DFT results

## triclinic C<sub>13</sub>H<sub>10</sub>BrNO (P-1)
r2SCAN+rVV10 shifted to the HSE06 gap results
static index of refraction (electronic only): 1.86
ε<sub>∞</sub>: 3.47
refractive index at 589 nm: 1.93
long-wavelength birefringence: 0.473
589 nm birefringence: 0.555
constringence: 17

## orthorhombic HfZrNi (Ima2)
r2SCAN results
total DOS at the Fermi energy calculated with SOC: 0.82 per eV per atom
cohesive energy with SOC: 5.70 eV/atom

## tetragonal MnCoIr<sub>6</sub> (P4/mmm)
r2SCAN results
E<sub>form</sub>: -0.10 eV/atom

## Cu<sub>2</sub>HgGeS<sub>4</sub>(001) on a Co<sub>3</sub>O<sub>4</sub>(100) substrate
r2SCAN+rVV10 results
work of interfacial separation: 1.80 J/m^2
shortest interatomic distance across the interface: 1.91 Å
interface dipole potential: -0.516 eV

## AgInSe<sub>2</sub>(110) on a CuAlTe<sub>2</sub>(110) substrate
r2SCAN+rVV10 results
work of separation (WoS): 1.04 J/m^2
shortest interatomic distance across the interface: 2.38 Å
interface dipole energy: 0.11 eV

## orthorhombic Ba<sub>2</sub>In<sub>2</sub>Se<sub>5</sub> (Pbca)
r2SCAN results
average volume per atom: 31.6 Å^3/atom
lab value: volume 30.57 Å³/atom (diffraction)

## orthorhombic SnO (Cmce)
r2SCAN+rVV10 results
remark: has imaginary modes
largest imaginary phonon frequency: -197 1/cm
high-frequency edge of the phonon DOS: 576 1/cm
highest long-wavelength LO phonon frequency ω<sub>LO</sub>: 576 1/cm

## monoclinic ZrO2 (P21/c), Si on Zr's site next to Ti on Zr's site
r2SCAN results
remark: some electrons of Si_Zr–Ti_Zr(-2) may be the host's own; some electrons of Si_Zr–Ti_Zr(-3) may be the host's own
(-3/-2) charge transition level above the VBM: 4.25 eV

## Ca3YSn12 (P4/mmm)
r2SCAN results
ratio of absorption cross-section to particle volume for a small sphere suspended in water at wavelengths of 400 to 700 nm: 10 μm²/μm³
ratio of absorption cross-section to particle volume for a small sphere suspended in water at wavelengths of 700 to 1350 nm: 1.9 μm²/μm³

## rhombohedral K<sub>3</sub>AsO<sub>3</sub>S (R3c)
r2SCAN results
average K Bader charge: 0.85 e
average As Bader charge: 2.39 e
average O Bader charge: -1.30 e
average S Bader charge: -1.03 e

## orthorhombic MnPt<sub>5</sub> (Cmmm)
PBEsol results
λ<sub>ep</sub> (minority spin): 0.33
spin-resolved λ<sub>tr</sub> for the minority channel: 0.35

## Si<sub>27</sub>Al<sub>7.6</sub>O<sub>65.4</sub> glass
r2SCAN results
remark: a learned potential made the glass
calculated E<sub>g</sub> (with band tails): 5.198 eV

## hexagonal Y<sub>3</sub>Rh<sub>2</sub>PtZn<sub>3</sub> (P-62m)
r2SCAN results
bulk modulus K: 109 GPa

## monoclinic KAs<sub>2</sub> (C2/m)
r2SCAN+rVV10 results
elastic modulus c<sub>46</sub>: -1.7 GPa

## Cu3TaTe2S2 (Cmm2)
r2SCAN results
a-axis electron effective mass: 0.59 mₑ
electron effective mass along the b axis: 1.3 mₑ
electron m* (∥ c): 2.3 mₑ

## rhombohedral ordered Mg<sub>0.5</sub>Zn<sub>0.5</sub>Se<sub>0.5</sub>S<sub>0.5</sub> (R3m)
r2SCAN with HSE06 band edges results
p-type Fermi-level pinning energy relative to the valence band maximum: -0.17 eV
n-type doping limit below the CBM: -0.12 eV

## Cu(111) contact to single-layer HfSe<sub>2</sub>
r2SCAN+rVV10 with HSE06 band edges results
remark: this method failed a lab check: a barrier's change between two contacts, against spectra
E<sub>c</sub> − E<sub>F</sub> at the interface: 0.171 eV
E<sub>F</sub> − E<sub>v</sub> at the interface: 0.965 eV

## monoclinic Y<sub>6</sub>CP<sub>2</sub>Te<sub>3</sub> (C2/m)
r2SCAN results
bulk modulus K: 80 GPa

## BaSb2B2O7 (R32), Te on Sb's site, in the growth that favours it most
r2SCAN with HSE06 band edges results
charge-state +1 formation energy (E<sub>F</sub> at the VB maximum): -0.33 eV
charge-state -1 formation energy (E<sub>F</sub> at the VB maximum): 5.43 eV

## orthorhombic KBi<sub>2</sub>CuS<sub>4</sub> (Cmc2<sub>1</sub>), K-site vacancy, in the growth that favours it most
r2SCAN with HSE06 band edges results
remark: further charges may be stable
defect formation energy E^f for a mid-gap Fermi level: 0.67 eV

## tetragonal SrCuBr<sub>4</sub> (I4/mcm)
r2SCAN results
lowest optical-branch frequency at the BZ center (negative for an imaginary mode): 33.43 1/cm

## ScWN3 (P21/m)
r2SCAN results
E<sub>hull</sub>: 4 meV atom⁻¹
cohesive energy: 6.42 eV/atom
mass density: 6.48 g/cm³
formation energy per atom including spin-orbit coupling: -1.138 eV/atom

## rhombohedral NaYIn<sub>2</sub>Br<sub>6</sub> (R3)
PBEsol results
electron effective mass m*: 1.19 mₑ

## orthorhombic Mo<sub>3</sub>B (Cmcm), (131) surface
r2SCAN results
specific surface energy: 3.02 J/m^2